First-principles data

r2SCAN meta-GGA run on monoclinic SrPt(PO4)2 in C2/m finished: linear pressure coefficient of E_g = 29.3 meV/GPa, calculated change in band gap per unit volumetric strain = -2.07 eV, calculated derivative of the smallest direct gap with respect to ln V = -1.89 eV, B = 70.5 GPa
r2SCAN+U+rVV10 run on triclinic Ge2MoF8 in P-1 finished: linear pressure coefficient of E_g = -30.3 meV/GPa, calculated change in band gap per unit volumetric strain = 0.67 eV, calculated derivative of the smallest direct gap with respect to ln V = 1.17 eV, volume scaling exponent of the magnetic moment = 0.03, B = 22.1 GPa
r2SCAN+U run on MgHfV2O6 in P1 finished: linear pressure coefficient of E_g = -6.1 meV/GPa, calculated change in band gap per unit volumetric strain = 1.17 eV, calculated derivative of the smallest direct gap with respect to ln V = 1.44 eV, volume scaling exponent of the magnetic moment = 0.23, B = 190 GPa
r2SCAN meta-GGA run on monoclinic Ba2Sr(BO3)2 in C2/m finished: linear pressure coefficient of E_g = 36.3 meV/GPa, calculated change in band gap per unit volumetric strain = -2.78 eV, calculated derivative of the smallest direct gap with respect to ln V = -2.78 eV, B = 76.5 GPa
r2SCAN+rVV10 run on triclinic C8H22CeCl3O3 in P-1 finished: linear pressure coefficient of E_g = -15.7 meV/GPa, calculated change in band gap per unit volumetric strain = 0.17 eV, calculated derivative of the smallest direct gap with respect to ln V = 0.15 eV, B = 10.7 GPa
r2SCAN+rVV10 run on tetragonal Rb2TeBr6 in I4/m finished: linear pressure coefficient of E_g = -143 meV/GPa, calculated change in band gap per unit volumetric strain = 2.33 eV, calculated derivative of the smallest direct gap with respect to ln V = 1.23 eV, B = 16.3 GPa [experimental value: Rb2TeBr6 (Fm-3m): bulk modulus 15.2 GPa (by x-ray diffraction under pressure, on a powder)]
r2SCAN+rVV10 run on SrAs2O4 in C2 finished: linear pressure coefficient of E_g = -78.7 meV/GPa, calculated change in band gap per unit volumetric strain = 1.36 eV, calculated derivative of the smallest direct gap with respect to ln V = 0.88 eV, B = 17.2 GPa
r2SCAN+U run on monoclinic BaZnFeF7 in P21/c finished: linear pressure coefficient of E_g = -20.8 meV/GPa, calculated change in band gap per unit volumetric strain = 1.34 eV, calculated derivative of the smallest direct gap with respect to ln V = 1.29 eV, volume scaling exponent of the magnetic moment = 0.00, B = 64.6 GPa
r2SCAN meta-GGA run on tetragonal Zn3MnSe4 in I-42m finished: linear pressure coefficient of E_g = 54.8 meV/GPa, calculated change in band gap per unit volumetric strain = -3.39 eV, calculated derivative of the smallest direct gap with respect to ln V = -3.39 eV, volume scaling exponent of the magnetic moment = 0.06, B = 61.8 GPa
r2SCAN+rVV10 run on triclinic C10H9CdNO8 in P-1 finished: linear pressure coefficient of E_g = 0.9 meV/GPa, calculated change in band gap per unit volumetric strain = -0.01 eV, calculated derivative of the smallest direct gap with respect to ln V = -0.52 eV, B = 14.6 GPa
r2SCAN meta-GGA run on Ag3TeF7 in Cmc21 finished: linear pressure coefficient of E_g = -69.2 meV/GPa, calculated change in band gap per unit volumetric strain = 1.73 eV, B = 25.0 GPa
r2SCAN meta-GGA run on MgZr2F10 in C2/c finished: linear pressure coefficient of E_g = 15.2 meV/GPa, calculated change in band gap per unit volumetric strain = -0.87 eV, calculated derivative of the smallest direct gap with respect to ln V = -0.83 eV, B = 57.6 GPa